DFT results

Formula & Space group & Case & Method & Remark & Result & experiment \\
\hline
KMnFeCl$_{6}$ & P312, No. 149 & - & r²SCAN+U+rVV10 & - & site moments (Mn) 4.47 μB; site moments (Fe) -4.07 μB; site moments (Cl) -0.08 μB & - \\
C$_{9}$H$_{9}$ClN$_{2}$O$_{2}$ & P$\bar{1}$, No. 2 & - & rVV10 & - & hole mass (harmonic mean over directions) 2.873 m_e & - \\
Al$_{0.77}$La$_{0.23}$O$_{1.5}$ glass & - & - & r²SCAN+rVV10 & a learned potential made the glass & Cahill-Pohl minimum thermal conductivity at 300 K 1.1 W/(m K); Cahill-Pohl minimum thermal conductivity at high temperature 1.3 W/(m K); longitudinal speed of sound 6.13 km/s; transverse speed of sound 3.34 km/s & - \\
Ca$_{5}$P$_{8}$ & C2/m, No. 12 & (001) biaxial strain, ε$_{∥}$ = +2%, ε$_{⊥}$ = 0 & DFT-HSE06 & - & mean electron mass 0.49 m_e & - \\
Sr$_{3}$Co$_{2}$TiO$_{9}$ & C2, No. 5 & - & r²SCAN+U & - & magnetisation 0.41 T; spin polarisation at Fermi level -19 % & - \\
SrHOCl & P6$_{3}$mc, No. 186 & biaxially strained by +1.5% in the (11$\bar{2}$0) plane & mBJ & - & mean electron mass 0.51 m_e & - \\
wolframite-type magnesium molybdate & P2/c, No. 13 & Ru-on-Mg substitution (Ru$_{Mg}$), 1/4 substitution & DFT-HSE06 & - & theoretical widest gap near the Fermi level 1.986 eV; theoretical gap between filled and empty levels 1.595 eV & MgMoO4 (C2/m): optical gap 4.97 eV (the energy at which the edge's Urbach tails converge, from 100 to 500 K, by optical absorption, on a single crystal) \\
niobium ditelluride & P6$_{3}$/mmc, No. 194 & - & r²SCAN+rVV10 & - & density 6.92 g/cm³ & NbTe2 (hexagonal): density 7.6 g/cm³ (298 K) \\
CsPt$_{2}$S$_{3}$ & R$\bar{3}$m, No. 166 & - & r²SCAN+rVV10 & - & shear modulus 18 GPa; Young's modulus 47 GPa & - \\
CaNbF$_{7}$ & P2$_{1}$/m, No. 11 & hole carriers & HSE06 with spin–orbit coupling & - & highest power factor over relaxation time (300 K) 8.5 ×10¹⁰ W/(m K² s); highest power factor over relaxation time (600 K) 14 ×10¹⁰ W/(m K² s); highest power factor over relaxation time (900 K) 16 ×10¹⁰ W/(m K² s) & - \\
Cu8Ag & I4/mmm & (301) surface & DFT-r2SCAN & - & work function 4.8 eV & - \\
HfRh on O-terminated diamond(001) & - & - & r²SCAN with HSE06 band edges & this method failed its lab check & electron barrier 3.33 eV; hole barrier 1.97 eV & - \\